Calculated properties

Formula; Symmetry; measured; Theory; Volume per atom [Å³/atom]
cubic Ag3In; Fm-3m; Ag3In (Pm-3m): volume 17.79 Å³/atom (diffraction); r²SCAN; 18.4